When La2IrB10 (Pbam) is calculated with DFT (r2SCAN), the reflectivity (450 nm) is 33 %, the reflectivity (550 nm) is 37 %, the reflectivity (633 nm) is 38 % and the reflectivity (650 nm) is 38 %.
We ran hybrid DFT (HSE06) on Sr6Ir3Zn2Cd (Cm, monoclinic) and found that its theoretical VBM–CBM gap is 0.00 eV.
When MoSb2Se (P2_1/c, monoclinic) is calculated with DFT (r2SCAN), the maximum ρλ over the transport axes is 268 ×10⁻¹⁶ Ω m².
We ran r2SCAN+rVV10 on RbBeGaBr4 (P2_1/m, monoclinic) and found that its hole effective mass at 6° from the a axis is 0.60 m0, its valence-band hole effective mass at an angle of 6° to the reciprocal axis c* is 4.1 m0 and its effective mass of holes in the b direction is 5.3 m0.
When amorphous Sb32Ge13Te55 is calculated with r2SCAN+rVV10 (remark: a learned potential made the glass), the mass per unit volume is 5.77 g/cm³.
When half-Heusler TmNiBi (at 300 kelvin) is calculated with DFT (r2SCAN), the frequency below which phonons contribute 50% of κL is 64 1/cm and the frequency below which phonons contribute 90% of κL is 118 1/cm.
We ran DFT (r2SCAN) on Y2Rh3Ge (0001) (R-3m, rhombohedral) (outermost layer half a layer of Ge, subsurface Y) and found that its azimuthally averaged tensile surface stress is 3.6 N/m.
We ran DFT (r2SCAN) on a self-trapped hole (STH) in BaPt2S3 (P4_12_12, tetragonal) (remark: no self-trapped carrier was found) and found that its trapping energy E_trap is 0.00 eV.
When RhLi7 (Fm-3m) is calculated with DFT (r2SCAN), the atomic volume is 15.5 Å³/atom.
We ran DFT (r2SCAN) on Ba2Pd6ZnP (R-3m, rhombohedral) and found that its orbital-resolved DOS at EF for Ba 5d (eV⁻¹ per Ba atom) is 0.36, its orbital-resolved DOS at EF for Pd 4d (eV⁻¹ per Pd atom) is 0.67, its orbital-resolved DOS at EF for Zn 3d (eV⁻¹ per Zn atom) is 0.024 and its orbital-resolved DOS at EF for P 3p (eV⁻¹ per P atom) is 1.39.
When Tl3SrNi2F9 (P-3m1, trigonal) is calculated with r2SCAN+U, the size of the spin moment per nickel atom with spin-orbit interaction included is 1.74 Bohr magnetons.
When the amorphous SixHf1−xO2 (x = 0.8)/1L WSe2 insulator-semiconductor interface is calculated with dielectric-dependent PBE0 (remark: a learned potential made the glass; this method failed its lab check), the theoretical insulator bandgap Eg is 8.956 eV.
When Sc2Si (P-62m, hexagonal) is calculated with DFT (r2SCAN), the magnetic polarization J is 0.37 T and the DOS spin polarization at EF is 41 %.
We ran DFT (r2SCAN) on Ti5Cd3 (Cmmm, orthorhombic) and found that its bulk modulus is 105 GPa.
We ran r2SCAN+rVV10 on a MgAl2O4(100)/Sr3Sn2O7(100) stack and found that its shortest distance across the interface is 1.79 Å.
We ran hybrid DFT (HSE06) on a nearest-neighbor N_O–Ca_Al pair in α-aluminum(III) oxide (R-3c, rhombohedral) and found that its binding energy Eb (positive = bound) for Fermi level in the middle of the gap is -0.96 eV, its binding energy Eb (positive = bound) for Fermi level at the conduction band minimum is -1.08 eV and its binding energy Eb (positive = bound) for neutral pair from neutral constituents is 1.45 eV.
We ran DFT (r2SCAN) on Sr2Ag4AuZn3 (P-4m2, tetragonal) and found that its density of states at the Fermi level with spin-orbit coupling is 0.43 per eV per atom.
When copper indium disulfide (P3m1, trigonal) is calculated with DFT (r2SCAN), the C11 is 101 GPa, the C12 is 56.6 GPa, the C13 is 40.5 GPa, the C33 is 132 GPa, the C44 is 13.8 GPa and the C14 is 0.2 GPa.
When Ca4Ga2Ge5 (P2/m, monoclinic) is calculated with DFT (r2SCAN), the plasma frequency ωp is 3.46 eV, the rms electron group velocity at EF is 6.74 ×10⁵ m/s, the ρ0λ product is 29.2 ×10⁻¹⁶ Ω m², the lowest plasma frequency ωp is 3.15 eV, the Drude plasma energy (maximum over directions) is 3.72 eV and the figure of merit ρλ along the optimal transport axis is 24.7 ×10⁻¹⁶ Ω m².
We ran hybrid DFT (HSE06) on CaZnP (C2/m, monoclinic) (ε_[010] = +2%, uniaxial) and found that its theoretical VBM–CBM gap is 1.12 eV.
We ran DFT (r2SCAN) on YPd2Zn10 (Fmmm) and found that its reflection dip wavelength λ_dip is 390 nm and its R_min at the reflectivity dip is 53 %.
When Ba2MgWO6(110) on InGaAs2(112) [zincblende (110)] is calculated with r2SCAN+rVV10 with HSE06 band edges, the valence band discontinuity ΔEv (positive if higher in Ba2MgWO6) is -3.20 eV and the conduction band discontinuity ΔEc (positive if higher in Ba2MgWO6) is 0.53 eV.
When a (100) slab of YNi2Sb2 (~9 Å thick, indexed on the ordered crystal's axes, outermost Ni replaced by Fe) is calculated with HSEsol, the D(E) averaged from about 0.2 eV below to about 0.2 eV above EF is 0.310 states/eV per atom, the spin polarisation of the electronic states near the Fermi level is 9.19 % and the maximum site-projected spin moment is 2.961 Bohr magnetons.
In the lab, MgSiN2 (wurtzite-type superstructure, orthorhombic, Pna21) shows a band gap of 5.6 eV (powder, X-ray absorption and emission spectroscopy). When magnesium silicon nitride (P-6m2, hexagonal) is calculated with DFT-LDA, the theoretical VBM–CBM gap is 0.00 eV.